Simulation summary

We ran r2SCAN+rVV10 on 413 MAX phase AlTi4N3(0001) on rutile RuO2(100) and found that its work of separation is 5.89 J/m², its shortest distance across is 1.86 Å and its contact potential is -0.90 eV.

When Ta2Ru3Sn2 in R3m is calculated with r2SCAN meta-GGA, the strongest Raman line is 111 cm-1, the strongest Raman line percent of area is 14, the strongest Raman line efficiency is 4600 ×10⁻⁹ per cm per sr, the total Raman efficiency is 34000 ×10⁻⁹ per cm per sr and the mean electronic permittivity is 24.70.

We ran GGA-PBEsol on COZr2 in Pmma, no. 51 (at the lattice parameters of Zr2CN) and found that its resistivity at 300 K is 30 μΩ cm.

We ran r2SCAN meta-GGA on ordered Hg0.5Zn0.5Se in Cm, no. 8 and found that its hole mass (harmonic mean over directions) is 0.111 m_e.

We ran r2SCAN meta-GGA on ordered Ge0.75Si0.25O2 in P3221, no. 154 (at a temperature of 600 K) and found that its lattice thermal conductivity is 2.8 W/(m K), its isotopically pure lattice thermal conductivity is 2.8 W/(m K), its lattice thermal conductivity in 100 nm grains is 2.2 W/(m K), its lattice thermal diffusivity is 1.0 mm²/s, its isochoric heat capacity is 2.72 MJ/(m³ K) and its heat capacity weighted anharmonic linewidth percent of frequency is 3.9.

When BiIrS2 in R-3m is calculated with r2SCAN meta-GGA, the states at the Fermi level is 0.16 per eV per atom.

We ran r2SCAN meta-GGA on LaIr2Zn9 intermetallic in I41/amd, no. 141 and found that its states at the Fermi level per eV per atom of its element (La 5d) is 0.99, its states at the Fermi level per eV per atom of its element (La 4f) is 0.15, its states at the Fermi level per eV per atom of its element (Ir 5d) is 0.51 and its states at the Fermi level per eV per atom of its element (Zn 3d) is 0.011.

We ran HSE06 hybrid DFT on C5H8N6O in P-1, no. 2 and found that its calculated least direct gap is 4.23 eV and its calculated band gap with spin-orbit coupling is 4.16 eV.

We ran r2SCAN meta-GGA on Ca3Ga3Sn2O12 (calcium gallium tin oxide) in Ia-3d, no. 230 and found that its formation energy is -2.4 eV/atom.

We ran r2SCAN meta-GGA on VRh3 on H-terminated diamond(001) and found that its interface energy is 2.81 J/m².

We ran r2SCAN0 on Fe3C-type Pd3Si and found that its formation energy is -0.8 eV/atom. In experiments on it, the formation enthalpy is -252.3 kJ/mol.

When the (001) face of As6Ge6Na in C2/m, no. 12 (outermost layer half a layer of Na, subsurface As) is calculated with r2SCAN meta-GGA, the work function is 2.7 eV.

When AsIn4PSb2 in R3m, no. 160 is calculated with GGA-PBEsol, the formation energy is -0.1 eV/atom.

We ran DD-RSH-CAM on N incorporated on the S sublattice in AgMg2InS4 (silver magnesium indium sulfide) in I-42m, no. 121 and found that its transition level above valence band (0/-1) is 1.65 eV and its transition level below conduction band (0/-1) is 1.96 eV.

When BrI2Lu in P21/m, no. 11 (biaxial ε∥ = +1.5%, (010) plane) is calculated with r2SCAN+D3(BJ), the volume is 38 Å³/atom.

We ran r2SCAN+rVV10 with HSE06 band edges on Fm-3m Ir(110) on Pnma SrIn2O4(001) (remark: this method failed a lab check: a barrier's change between two metals on one substrate) and found that its electron barrier is 0.44 eV and its hole barrier is 3.05 eV.

We ran r2SCAN meta-GGA on AcOsH5 (actinium osmium hydride) in Cmcm, no. 63 and found that its mean Bader charge (Ac) is 2.07 e, its mean Bader charge (Os) is 0.20 e and its mean Bader charge (H) is -0.45 e.

When Y2Ru3IrGe4 (yttrium ruthenium iridium germanide) in P-4m2, no. 115 is calculated with r2SCAN meta-GGA, the nearest neighbours (Ru–Ge) is 2.42 Å, the nearest neighbours (Ir–Ge) is 2.44 Å and the nearest neighbours (Y–Ru) is 3.23 Å.

When YbAmO4 (ytterbium americium oxide) in R-3m, no. 166 is calculated with r2SCAN meta-GGA, the magnetic moment is 0.5 μB/atom.

When ZnIn2Se3S in P1 is calculated with r2SCAN meta-GGA (remark: signs depend on the cell's orientation), the second-harmonic coefficient (d33) is -1.41 pm/V, the second-harmonic coefficient (d11) is -0.85 pm/V, the second-harmonic coefficient (d16) is -0.48 pm/V and the second-harmonic coefficient (d22) is 0.02 pm/V.

When ordered Ag2Te0.75Se0.25 in P1, no. 1 is calculated with GGA-PBEsol, the volume is 21 Å³/atom.

We ran r2SCAN meta-GGA on the (041) face of Sr7Pb3N2 (strontium lead nitride) in Cmmm, no. 65 and found that its work function is 2.4 eV.

When Fe3GaC (iron gallium carbide) in R-3m, no. 166 is calculated with r2SCAN meta-GGA, the electrons per atom (filled shells, C 2p) is 3.6 and the band centre from the Fermi level (filled shells, C 2p) is -5.59 eV.

We ran r2SCAN meta-GGA on MnCo3 intermetallic in P-6m2, no. 187 and found that its absorption of a small sphere in water (400 to 700 nm) is 13 μm²/μm³ and its absorption of a small sphere in water (700 to 1350 nm) is 3.8 μm²/μm³.

When K2HgPu3O12 in P-1 is calculated with r2SCAN+U, the magnetic moment is 0.1 μB/atom.

When BaP8 (barium phosphide) in P-1, no. 2 is calculated with r2SCAN with spin–orbit coupling (remark: The undoped crystal's own electrons and holes change the coefficient by 10 μV/K or more up to 10¹⁸ per cm³ at 900 K, and the second set's often at heavier doping and lower temperature too. Those values hang on the gap, and on giving electrons and holes the same relaxation time. r2SCAN usually makes a gap too narrow. HSE06 gives these bands a gap of 1.44 eV), the undoped Seebeck coefficient (best conducting, 600 K) is 128 μV/K, the undoped Seebeck coefficient (second, 600 K) is -81 μV/K, the undoped Seebeck coefficient (third, 600 K) is -574 μV/K and the undoped Seebeck coefficient (third, 900 K) is -433 μV/K.

When SrAu2In4 intermetallic in Cmmm, no. 65 is calculated with r2SCAN meta-GGA, the mean Bader charge (Sr) is 1.48 e, the mean Bader charge (Au) is -1.00 e and the mean Bader charge (In) is 0.13 e.

We ran PET-MAD-S 1.6 (machine-learned potential) on Ba2Ga intermetallic in I4/mmm, no. 139 and found that its lowest optical phonon at the zone centre (negative if imaginary) is 55.69 cm⁻¹.

We ran PET-OMat-S (machine-learned potential) on NiAs-type IrSn (under an applied pressure of 3 GPa) and found that its volume is 20 Å³/atom. Measurements on IrSn (P63/mmc) at ambient pressure find a volume of 19.05 Å³/atom (diffraction).

We ran r2SCAN meta-GGA on the (112) face of InRhS3 (indium rhodium sulfide) in I41/amd, no. 141 (remark: may be polar) and found that its surface energy is 0.7 J/m2.

We ran HSE06 with spin–orbit coupling on valence-band holes in beta-tellurium(IV) oxide and found that its Seebeck coefficient at 900 K (doping 1e+18 per cm³) is 649 μV/K, its Seebeck coefficient at 900 K (doping 1e+19 per cm³) is 452 μV/K, its Seebeck coefficient at 900 K (doping 1e+20 per cm³) is 258 μV/K and its Seebeck coefficient at 900 K (doping 1e+21 per cm³) is 94 μV/K.

We ran r2SCAN+rVV10 on AgBF6Pb in P1, no. 1 and found that its electron mass (at 15° from a) is 0.94 m_e, its electron mass (at 7° from [11−1]) is 1.1 m_e and its electron mass (at 16° from b) is 1.8 m_e.